Na3CoO2 in P4_2/mnm (at 300 K) was studied in r²SCAN, where its frequency below which heat is carried in 100 nm grains (50%) equals 59 cm-1 and its frequency below which heat is carried in 100 nm grains (90%) equals 224 cm-1.

SnI3Cl in P21 was studied in r2SCAN+rVV10, where its volume equals 44 Å³ per atom.

V2C in P-31m was studied in optPBE-vdW, where its volume equals 11 Å³ per atom. Experimentally, V2C (Pbcn) has a volume of 10.99 Å³/atom (diffraction).

Pd5Pt in Cmmm was studied in r²SCAN, where its absorption of a small sphere in water (400 to 700 nm) equals 13 μm²/μm³ and its absorption of a small sphere in water (700 to 1350 nm) equals 2.6 μm²/μm³.

Hf2TiN in Immm was studied in r²SCAN, where its absorption of a small sphere in water (400 to 700 nm) equals 16 μm²/μm³ and its absorption of a small sphere in water (700 to 1350 nm) equals 5.3 μm²/μm³.

Within HSE, a substitutional fluorine impurity at the sulfur site (FS) in KBi2CuS4 in Cmc2_1 (site 4a at 0 0.43 0.01) is found to have a transition level above valence band (+1/-3) of 1.32 eV and a transition level below conduction band (+1/-3) of 0.18 eV.

Within r2SCAN with HSE06 band edges, interstitial O in BaAl2(P2O7)2 in P-1 (in the growth that favours it most) is found to have a formation energy with Fermi level in mid gap of 1.71 eV.

KNaNdTaO5 in P4/nmm (at 300 K) was studied in r²SCAN, where its frequency below which heat is carried in 100 nm grains (50%) equals 55 cm-1 and its frequency below which heat is carried in 100 nm grains (90%) equals 348 cm-1.

RbK2Mg2F7 in I4/mmm was studied in r²SCAN, where its mean Bader basin volume (Rb) equals 20.6 Å³, its mean Bader basin volume (K) equals 18.8 Å³, its mean Bader basin volume (Mg) equals 4.5 Å³ and its mean Bader basin volume (F) equals 14.7 Å³.

Within r2SCAN with HSE06 band edges, Si on Al's site in Sr6Al7O16F in I-42d (site 16e at 0.02 0.73 0.39) is found to have a transition level above valence band (+1/0) of 5.17 eV and a transition level below conduction band (+1/0) of 0.09 eV.

YTi2Si2 in I4/mmm was studied in r²SCAN, where its largest spin moment within a sphere equals 0.70 μB.

A substitutional phosphorus dopant (PGe) in Ge (germanium) (in the growth that favours it most) was studied in r2SCAN with HSE06 band edges, where its formation energy with Fermi level at valence band top (charge +1) equals 0.20 eV, its formation energy with Fermi level at valence band top (charge 0) equals 0.94 eV and its formation energy with Fermi level at valence band top (charge -1) equals 2.18 eV.

Within r²SCAN, EuIn in P4/mmm is found to have an interband ε2 (3 eV) of 7.1 and an interband ε2 (5 eV) of 4.3.

Within r2SCAN+rVV10, amorphous Si0.25As0.32Te0.43 (remark: a learned potential made the glass) is found to have a mean Born charge (As) of -0.05 e, a mean Born charge (Si) of 1.72 e and a mean Born charge (Te) of -0.91 e.

Ba3ZnO4 in Cmmm was studied in GGA-PBEsol, where its hole mass (harmonic mean over directions) equals 0.820 m_e and its highest zone-centre vibration of the computed cell equals 455.6 cm⁻¹.

Within r²SCAN, NiPdGe in P4/nmm is found to have a density of 9.75 g/cm³, an energy above competing phases of -45 meV/atom, a cohesive energy of 4.64 eV/atom and a states at Fermi level of 0.16 per eV per atom. Experimentally, it has a density of 9.74 g/cm³ (PbFCl type, X-ray density, X-ray diffraction).